Calculated properties

Task: estimate the vdW-DF2 result for tetragonal YSc2AlC (space group No. 123) (remark: without LO-TO splitting).
Answer: ω_max(Γ) 417 cm⁻¹

Task: estimate the DFT (r2SCAN) result for triclinic lanthanum dimolybdate (space group No. 1) (remark: without LO-TO splitting).
Answer: ω_max(Γ) 953 cm⁻¹

Q: What does DFT-PBEsol give for tetragonal Au2ZnSiO4 (space group No. 82) (remark: without LO-TO splitting)?
A: The ω_max(Γ) is 850 cm⁻¹.

Task: estimate the hybrid DFT (HSE06) result for tetragonal magnesium selenate (space group No. 82) (remark: without LO-TO splitting).
Answer: ω_max(Γ) 954 cm⁻¹

Q: What does r²SCAN+rVV10 give for rhombohedral CdAlSbS (space group No. 160) (remark: without LO-TO splitting)?
A: The ω_max(Γ) is 413 cm⁻¹.

Q: What does MACE-MPA-0 (machine-learned potential) give for tetragonal VAu8 (space group No. 139) (remark: not the ground state; without LO-TO splitting)?
A: The ω_max(Γ) is 139 cm⁻¹.

Q: What does DFT-PBEsol give for monoclinic bismuth orthoniobate (space group No. 8) (remark: without LO-TO splitting)?
A: The ω_max(Γ) is 732 cm⁻¹.
Experiment gives BiNbO4 (Pnna) a highest zone-centre phonon of 894 cm⁻¹ (powder, Raman scattering at room temperature).

Task: estimate the PET-MAD-S 1.6 (machine-learned potential) result for hexagonal MoRu (space group No. 187) (remark: without LO-TO splitting).
Answer: ω_max(Γ) 148 cm⁻¹

Task: estimate the Stillinger-Weber (force field) result for HgZnSeTe (space group Pmn21) (remark: without LO-TO splitting).
Answer: ω_max(Γ) 316 cm⁻¹

Task: estimate the DFT (r2SCAN) result for orthorhombic InGaAlSb3 (space group No. 20) (remark: without LO-TO splitting).
Answer: ω_max(Γ) 318 cm⁻¹

Task: estimate the PET-OMat-S (machine-learned potential) result for orthorhombic Rh2InSn3 (space group No. 42) (remark: without LO-TO splitting).
Answer: ω_max(Γ) 216 cm⁻¹

Task: estimate the hybrid DFT (HSE06) result for hexagonal Nb4AlGeC2 (space group No. 187) (remark: without LO-TO splitting).
Answer: ω_max(Γ) 643 cm⁻¹

Q: What does MACE-MPA-0 (machine-learned potential) give for trigonal ZrWNbC3 (space group No. 156) (remark: without LO-TO splitting)?
A: The ω_max(Γ) is 588 cm⁻¹.

Task: estimate the DFT-PBEsol result for rhombohedral mercury monoxide (space group No. 160) (remark: without LO-TO splitting).
Answer: ω_max(Γ) 298 cm⁻¹

Task: estimate the PET-OMAD-S (machine-learned potential) result for cubic IrRhZnGa (space group No. 216) (remark: without LO-TO splitting).
Answer: ω_max(Γ) 220 cm⁻¹

Task: estimate the DFT (r2SCAN) result for Cu6TaVS8 (space group P-4m2) (remark: without LO-TO splitting).
Answer: ω_max(Γ) 455 cm⁻¹